Computed values

lithium technetium bromide (LiTcBr$_{6}$) (C2/m, #12) was studied in hybrid DFT (HSE06), where its theoretical E$_{gap}$ equals 0.00 eV.

silver cadmium gallium oxide (AgCd$_{2}$GaO$_{4}$) (I$\bar{4}$2m, #121) was studied in DFT (r2SCAN), where its theoretical E$_{gap}$ equals 0.00 eV.

Cs2K2ZnBiSb (R3m) was studied in DFT (r2SCAN), where its theoretical E$_{gap}$ equals 1.14 eV.

Ba3ZrRu2O9 (P63/mmc) was studied in hybrid DFT (HSE06), where its theoretical E$_{gap}$ equals 1.09 eV.

BeGaAsTe (P3m1, #156) was studied in HSEsol, where its theoretical E$_{gap}$ equals 1.55 eV.

GdAt3 (R-3) was studied in hybrid DFT (HSE06), where its theoretical E$_{gap}$ equals 3.12 eV.

Within DFT (PBEsol), Na4RaP2 (R-3m) is found to have a theoretical E$_{gap}$ of 0.71 eV.

Within hybrid DFT (HSE06), Fr2TlEuF6 (Fm-3m) is found to have a theoretical E$_{gap}$ of 3.15 eV.

alpha-Al2O3 (R-3c) (on the r2SCAN structure) was studied in G0W0@HSE06, where its theoretical E$_{gap}$ equals 10.00 eV. Experimentally, Al2O3 (R-3c) has a band gap of 9.0 eV (sapphire).

strontium tungsten nitride (SrWN$_{3}$) (P1, #1) was studied in hybrid DFT (HSE06), where its theoretical E$_{gap}$ equals 1.98 eV.

Within hybrid DFT (HSE06), Bi(NO$_{3}$)$_{3}$ (P2$_{1}$/c, #14) is found to have a theoretical E$_{gap}$ of 5.11 eV.

Within CAM-B3LYP, In$_{4}$(P$_{2}$S$_{6}$)$_{3}$ (P2$_{1}$/c, #14) (on the r2SCAN+rVV10 structure) is found to have a theoretical E$_{gap}$ of 5.25 eV.

Pb4Cu4TeSSe4 (P-1) (on the lattice of Ba4Cu4TeSSe4) was studied in hybrid DFT (HSE06), where its theoretical E$_{gap}$ equals 0.55 eV.

Within hybrid DFT (HSE06), CaFeSbO5 (C2/c) is found to have a theoretical E$_{gap}$ of 4.02 eV.

actinium rhenium oxide (Ac$_{2}$ReO$_{5}$) (I4/m, #87) was studied in hybrid DFT (HSE06), where its theoretical E$_{gap}$ equals 2.21 eV.

YSe$_{2}$ (yttrium diselenide) (Immm, #71) was studied in r²SCAN+rVV10, where its theoretical E$_{gap}$ equals 0.38 eV.

palladium aluminum germanide (Pd$_{8}$Al$_{2}$Ge) (Immm, #71) was studied in DFT (r2SCAN), where its theoretical E$_{gap}$ equals 0.00 eV.

lead tin sulfide (Pb$_{3}$SnS$_{4}$) (C2/m, #12) was studied in HISS, where its theoretical E$_{gap}$ equals 0.63 eV.

Within hybrid DFT (HSE06), cesium magnesium neptunium fluoride (Cs$_{2}$Mg$_{3}$NpF$_{12}$) (R$\bar{3}$m, #166) is found to have a theoretical E$_{gap}$ of 4.18 eV.

Within hybrid DFT (HSE06), magnesium niobium oxide (Mg$_{3}$Nb$_{2}$O$_{8}$) (C2/m, #12) (-3% uniaxial strain along [100]) is found to have a theoretical E$_{gap}$ of 5.96 eV.

Within r²SCAN+rVV10, zirconium tin fluoride (ZrSnF$_{6}$) (P2/c, #13) is found to have a theoretical E$_{gap}$ of 4.25 eV.

Within PBEsol+SOC, the Mg-Cd compound Mg$_{3}$Cd (Fm$\bar{3}$m, #225) is found to have a theoretical E$_{gap}$ of 0.00 eV.

Within hybrid DFT (HSE06), TlSeO2F (P21/m) (on the lattice of KSeO2F) is found to have a theoretical E$_{gap}$ of 3.48 eV.

Within hybrid DFT (HSE06), potassium promethium terbium selenide (K$_{3}$Pm$_{2}$TbSe$_{6}$) (C2/m, #12) (remark: 4f levels left out) is found to have a theoretical E$_{gap}$ of 2.65 eV.

cubic K$_{2}$LiAlH$_{6}$ (at 4.5 GPa) was studied in hybrid DFT (HSE06), where its theoretical E$_{gap}$ equals 3.88 eV.

potassium yttrium mercury fluoride (KYHg$_{2}$F$_{8}$) (Pmmm, #47) was studied in hybrid DFT (HSE06), where its theoretical E$_{gap}$ equals 4.13 eV.

TeS$_{3}$ (R$\bar{3}$c, #167) was studied in hybrid DFT (HSE06), where its theoretical E$_{gap}$ equals 0.00 eV.

barium tin telluride (BaSnTe$_{2}$) (P2$_{1}$/c, #14) was studied in r²SCAN+rVV10, where its theoretical E$_{gap}$ equals 1.61 eV.

A (101)-oriented surface of Ba-Ca-Ga compound BaCaGa (P4/nmm, #129) (4.3 Å film) was studied in vdW-DF3-opt2, where its theoretical E$_{gap}$ equals 0.00 eV.

mercury aluminum oxide (HgAl$_{2}$O$_{4}$) (Fd$\bar{3}$m, #227) was studied in DD-r²SCANH with spin-orbit coupling, where its theoretical E$_{gap}$ equals 3.85 eV.

Sr$_{2}$Sb$_{2}$O$_{2}$S$_{3}$ (C2/m, #12) (+2.4% biaxial strain in the (001) plane, other dimensions held) was studied in DD-RSH-CAM, where its theoretical E$_{gap}$ equals 1.76 eV. As measured, unstrained Sr2Sb2O2S3 (P21/c) has a band gap of 2.44 eV (powder, diffuse reflectance).

cadmium beryllium selenide (CdBe$_{3}$Se$_{4}$) (R3m, #160) was studied in hybrid DFT (HSE06), where its theoretical E$_{gap}$ equals 2.49 eV.